DFT results

| formula | space group | case | experiment | theory | remark | result |
|---|---|---|---|---|---|---|
| Ni3Co4Fe3 | No. 156 | - | - | DFT-PBEsol | doubtful | average volume per atom 10.2 Å^3/atom |
| Li2KP | No. 160 | - | - | PET-OMat-S (machine-learned potential) | - | bulk elastic modulus 22 GPa |
| Rh2ZnSe4 | No. 227 | Rh vacancy defect (VRh) | - | r2SCAN with HSE06 band edges | - | charge-state transition level (-2/-1) referenced to the VBM 1.20 eV; charge-state transition level (-2/-1) under the CBM 0.14 eV |
| CuBr | No. 194 | - | CuBr (F-43m): optical gap 2.97 eV (the lowest exciton, extrapolated to 0 K); CuBr (zincblende, F-43m): band gap 2.99 eV | hybrid DFT (HSE06) | - | theoretical Eg (direct) 2.07 eV; theoretical SOC-corrected band gap 2.04 eV |
| MgZn2Se3 | Cc | holes | - | r2SCAN + spin-orbit coupling | - | Seebeck coefficient at 300 K and a carrier concentration of 1e+18 cm⁻³ 531 uV/K; Seebeck coefficient at 300 K and a carrier concentration of 1e+19 cm⁻³ 335 uV/K; Seebeck coefficient at 300 K and a carrier concentration of 1e+20 cm⁻³ 156 uV/K; Seebeck coefficient at 300 K and a carrier concentration of 1e+21 cm⁻³ 54 uV/K |
| Ca7SnN6 | Ibam | - | - | DFT (r2SCAN) | - | Ca-projected mean phonon frequency 209 cm^-1; Sn-projected mean phonon frequency 190 cm^-1; N-projected mean phonon frequency 386 cm^-1 |
| PaBi3Tl3Se8 | No. 166 | - | - | r2SCAN+rVV10 | - | occupation n_6s per Tl atom 1.9; VBM-referenced center of mass of the occupied Tl 6s partial DOS -5.48 eV; occupation n_6p per Tl atom 1.0; occupation n_6s per Bi atom 2.0; VBM-referenced center of mass of the occupied Bi 6s partial DOS -11.23 eV; occupation n_6p per Bi atom 2.3 |
| Nb2B3(010)/AlN(10-10) | - | - | - | r2SCAN+rVV10 with HSE06 band edges | this method failed a lab check: a barrier's change between two metals on one substrate | n-type SBH 2.13 eV; p-type SBH 3.52 eV |
| Zr6CN5 | No. 12 | - | - | DFT (r2SCAN) | - | ε2^inter(3 eV) 1.3; ε2^inter(5 eV) 6.8 |
| TiCdAg2Te4 | No. 121 | - | - | DFT (r2SCAN) | - | lowest zone-center optical phonon frequency (negative if imaginary) 31.15 cm^-1 |
| MnHfSc2 | No. 123 | - | - | DFT-PBEsol | - | lowest zone-center optical phonon frequency (negative if imaginary) 96.58 cm^-1 |
| K4OI2 | I4/mmm | - | - | hybrid DFT (HSE06) | - | theoretical band gap 2.53 eV |